When Cs2ZrCl6 (Fm-3m) is measured, the optical gap is 4.77 eV (nanostructure, UV-visible absorption onset).
Q: What does r²SCAN give for Cs2ZrCl6 [P-3m1] (+1.5% uniaxial strain along [1-100], other dimensions held)?
A: The calculated smallest valence-to-conduction band gap at the same k-point is 4.098 eV.